Simulation summary

NiTi in P21/m, -1% uniaxial strain along [100] by TASK -> N(E) within ~0.2 eV of E<sub>F</sub> 0.418 states/eV per atom, average electron speed at the Fermi level 3.021 10⁵ m/s
Mg1 O6 Pd2 Pt1 in Cmmm, No. 65, at T = 300 K by r²SCAN -> κ<sub>L</sub> 25 W/m-K, lattice thermal conductivity without isotope scattering 26 W/m-K, lattice thermal conductivity including grain-boundary scattering (100 nm grains) 12 W/m-K, thermal diffusivity due to phonons 9.1 mm²/s, C<sub>V</sub> 2.75 MJ/(m³ K), heat-capacity-weighted phonon–phonon linewidth in per cent of frequency 1.4
Pd4 Sn1 Ti1 Zn2 in P4/mmm, No. 123 by r²SCAN -> size of the Pd NMR quadrupolar coupling C<sub>Q</sub> 45.5 MHz, frequency of the uppermost Pd NQR line 13.6 MHz, electric field gradient (EFG) V<sub>zz</sub> at tin nuclei 0.86 ×10²¹ V/m², EFG asymmetry parameter η at the Sn site 0.00
Mg6 Ni1 in P-1, No. 2 by r²SCAN -> electric field gradient (EFG) V<sub>zz</sub> at nickel nuclei -0.65 ×10²¹ V/m², EFG asymmetry parameter η at the Ni site 0.28, size of the Ni NMR quadrupolar coupling C<sub>Q</sub> 2.55 MHz, frequency of the uppermost Ni NQR line 1.29 MHz
Au1 Ir2 La3 Mg3 in P-62m, No. 189, (10-10) surface, film 19.6 angstroms in thickness by HSE06 -> E<sub>vac</sub> − E<sub>F</sub> 2.41 eV
Ba1 F8 Pu2 in P-1, No. 2 by r2SCAN shifted to the HSE06 gap -> index of refraction at 47° to the b-axis for a wavelength of 589 nm 1.60, 589 nm refractive index for polarization 23° off the c-axis 1.61, refractive index for 589 nm light polarised at an angle of 6° to the a-axis 1.63
Cu2 F9 K3 Rh1 in P-3m1, No. 164 by HSE06 -> calculated E<sub>g</sub> 0.00 eV
ordered Mg<sub>0.5</sub>Cd<sub>0.5</sub>Te in I-42d, No. 122, Cd<sub>i</sub> defect by r2SCAN+rVV10 with HSE06 band edges (remark: further charges may be stable) -> (2+/+) level relative to the valence band maximum 1.41 eV, (2+/+) level's depth below the conduction band minimum 1.04 eV, (+/0) level relative to the valence band maximum 1.59 eV, donor ionization energy (+/0) 0.86 eV
Al2 Li1 Pt1 in Fm-3m, No. 225 by r²SCAN -> C11 180 GPa, C12 115 GPa, C44 114 GPa
orthorhombic Al<sub>2</sub>Mo<sub>3</sub>O<sub>12</sub>, V<sub>O</sub> defect, 8d site (0.24, 0.18, 0.49) by r2SCAN with HSE06 band edges -> (2+/+) level relative to the valence band maximum 2.69 eV, (2+/+) level's depth below the conduction band minimum 2.60 eV, (+/0) level relative to the valence band maximum 4.30 eV, donor ionization energy (+/0) 0.98 eV
S1 Zn1 in P3m1, No. 156, -0.5% isotropic strain within the (10-10) plane by r²SCAN -> E<sub>strained</sub> − E<sub>unstrained</sub> 0.434 meV atom⁻¹, average in-plane stress (σ<sub>xx</sub> + σ<sub>yy</sub>)/2 (tensile > 0) -0.714 GPa
cubic BAs by rev-vdW-DF2 -> volume per atom 13.9 Å³ per atom [experimental value: volume 13.63 Å³/atom (diffraction)]
Mo5Ru3Ni2 in Cm, at 5 GPa by BEEF-vdW -> N(E) within ~0.2 eV of E<sub>F</sub> 0.946 states/eV per atom
K6 O1 Se2 in P-3m1, No. 164 by mBJ -> calculated E<sub>g</sub> 3.80 eV
Hf2 S1 Se5 Zr1 in Cm, No. 8, +2% isotropic strain within the (001) plane by rVV10 -> lowest optical phonon frequency at Γ (imaginary shown as negative) 49.87 cm⁻¹
As1 Cu1 Na1 O4 in P2<sub>1</sub>/c, No. 14 by r2SCAN+U -> hull distance 0.0 meV atom⁻¹, theoretical density 4.46 g/cm3
Bi1 Se6 Ti2 in C2/m, No. 12 by r2SCAN+rVV10 -> D(E<sub>F</sub>) with spin-orbit interaction 0.32 per eV per atom
Li3 S6 Sc2 Ti1 in C2/m, No. 12 by HSE06 -> magnitude of the largest Ti magnetic moment within atomic spheres 0.80 Bohr magnetons
Ag1 Co3 Ni1 O8 in C2/m, No. 12 by r2SCAN+U -> net magnetic moment μ 0.00 μ_B/atom
a-La<sub>0.6</sub>P<sub>0.4</sub>O<sub>1.9</sub>/GaN interface by dielectric-dependent PBE0 (remark: a learned potential made the glass) -> calculated insulator bandgap E<sub>g</sub> 7.24 eV
B1 Pd2 in Pnnm, No. 58, N<sub>B</sub> defect, site fraction 1/8 by r2SCAN+SOC (remark: doubtful: it includes the strain energy of another functional's geometry) -> energy of substitution 2.27 eV
Ga1 Sr1 Zn1 in Imm2, No. 44 by rev-vdW-DF2 -> N(E) within ~0.4 eV of E<sub>F</sub> 0.451 states/eV per atom
Ca3 Mo1 O6 in R-3, No. 148, V<sub>Mo</sub><sup>×</sup> defect, 3a site (0, 0, 0), Mo-rich conditions by r²SCAN -> ΔE<sub>f</sub> 15.48 eV
O6 Pb1 Ru1 Te1 in P312, No. 149, +2% isotropic strain within the (0001) plane by HISS -> largest local spin magnetic moment μ<sub>spin</sub> 1.398 Bohr magnetons, E<sub>strained</sub> − E<sub>unstrained</sub> 11.04 meV atom⁻¹, average in-plane stress (σ<sub>xx</sub> + σ<sub>yy</sub>)/2 (tensile > 0) 6.238 GPa